Simulation summary

MACE-MPA-0 (machine-learned potential) gives K6OTe2 in Fm-3m, No. 225 a B_0 of 12 GPa. r2SCAN+rVV10 predicts that Sn2P2Se6 in Pc has a theoretical band gap of 1.63 eV. In the lab, it shows a band gap of 2.0 eV (77 K). r2SCAN+rVV10 gives In2HfF6 in P-3m1 a bulk modulus B of 16.6 GPa. r2SCAN+rVV10 gives Y8AuSb3Te4 in R-3m, No. 166 an atomic volume of 29.0 Å^3/atom. r2SCAN with HSE06 band edges predicts that a N-on-O substitution (NO) in brookite TiO2 in Pbca, No. 61 (Wyckoff position 8c at (0.18, 0.51, 0.35)) (remark: further charges may be stable) has a (3+/−) charge transition level above the VBM of 1.71 eV and a (3+/−) charge transition level below the CBM of 2.16 eV. r2SCAN+rVV10 predicts that hexagonal MgB2(0001) grown on antifluorite Na2O(111), coincidence cell 2 has a shortest film–substrate distance of 2.66 angstrom. HSE06 predicts that BaTiRuO6 in P312 has a theoretical band gap of 1.60 eV. r²SCAN gives Fe5SiC in Cmc21, No. 36 a Fe 3d PDOS per atom integrated over occupied states of 6.7, a band center ε_3d − E_F of occupied Fe states of -2.98 eV, a Si 3p PDOS per atom integrated over occupied states of 3.3, a band center ε_3p − E_F of occupied Si states of -4.85 eV, a C 2p PDOS per atom integrated over occupied states of 3.5 and a band center ε_2p − E_F of occupied C states of -5.61 eV. HSE06+D3(BJ) gives C6H14O5 in C2, No. 5 (P = 3 GPa) a theoretical lowest direct bandgap of 7.950 eV and a directionally averaged hole effective mass (harmonic mean) of 1.884 mₑ. derived from the RPA on formation and cohesion (on r2SCAN's orbitals) gives Tl7Bi in I4/mmm, No. 139 an energy of formation of the compound per atom of thallium at the RPA level of 0.00 eV. r²SCAN predicts that Li2(BF4)F in I41/amd, No. 141 has an E(VB) − E(VB−1) of 0.00 eV. rVV10 gives SrZrO3 in Pnma, No. 62 a formation energy of -3.53 eV/atom. Experiment gives it a formation enthalpy of -1778.2 kJ/mol, or -3.686 eV/atom (298 K). r2SCAN+rVV10 gives MnV2Te6 in C2/m an electronic density of states N(E_F) with SO coupling of 0.46 per eV per atom. r2SCAN+rVV10 predicts that Sr6RhBi2 in P-62m, No. 189 has a ρλ along the worst axis of 209 ×10⁻¹⁶ Ω m². r2SCAN+rVV10 predicts that C20H16N4O4 in P-1, No. 2 has an E(VB) − E(VB−1) of 0.26 eV. r²SCAN predicts that MgTi5Ga3 in P63/mcm, No. 193 has a formation energy of -0.41 eV/atom. r²SCAN gives Ti2CuBi3 in P-4m2, No. 115 an unscreened Drude ħω_p of 3.39 eV, a lowest bare plasma energy over all polarisations of 1.67 eV, a lowest bulk plasmon energy of 16.22 eV, an α_s (opaque sample) of 44 %, a luminous transmittance of a 10 nm thick film of 15 % and a hyperbolic bandwidth of 0.00 eV. r2SCAN+rVV10 predicts that amorphous Ta50Zr30La20 oxide (remark: a learned potential made the glass; this method failed its lab check; its conductivities tend to be low) has a thermal conductivity (Allen-Feldman, 300 K) of 0.758 W m⁻¹ K⁻¹ and a thermal diffusivity κ/(ρc) at room temperature of 0.327 mm²/s. r2SCAN+rVV10 predicts that AgC3O2N4H3 in P-1, No. 2 has a main component V_zz of the EFG tensor at Ag of 11.1 ×10²¹ V/m² and a (V_xx − V_yy)/V_zz at the Ag site of 0.55. r2SCAN+U predicts that MnV2O6 in C2/c, No. 15 has a V–O nearest-neighbor distance of 1.65 angstrom and a Mn–O nearest-neighbor distance of 2.09 angstrom. r²SCAN predicts that SrNiSn in P4/nmm, No. 129 has a Ni 3d PDOS per atom integrated over occupied states of 9.0, a band center ε_3d − E_F of occupied Ni states of -1.59 eV, a Sn 5s PDOS per atom integrated over occupied states of 1.6, a band center ε_5s − E_F of occupied Sn states of -7.58 eV, a Sn 5p PDOS per atom integrated over occupied states of 3.6 and a band center ε_5p − E_F of occupied Sn states of -2.39 eV. r²SCAN gives the neutral Zn vacancy (VZn) in Cu2ZnSiSe2Te2 in Fmm2, No. 42 (32-atom supercell, referenced to the pure elements) (remark: doubtful: it includes the strain energy of another functional's geometry) a formation energy of 1.07 eV. r2SCAN shifted to the HSE06 gap gives RbCuBeSe2 in Cmme, No. 67 a threshold energy for direct absorption of 1 per micrometer of 3.16 eV, a theoretical absorption onset relative to the band gap of 0.30 eV, a threshold energy for direct absorption of 10 per micrometer of 3.43 eV, a direct absorption coefficient at 589 nm of 0.00 per μm and an ideal PCE at 0.5 μm absorber thickness (direct transitions only) of 3.4 %. r²SCAN gives Zr6FeZn in I4/mmm, No. 139 a mean atoms-in-molecules (AIM) charge on Zr of 0.41 e, a mean atoms-in-molecules (AIM) charge on Fe of -1.29 e and a mean atoms-in-molecules (AIM) charge on Zn of -1.18 e.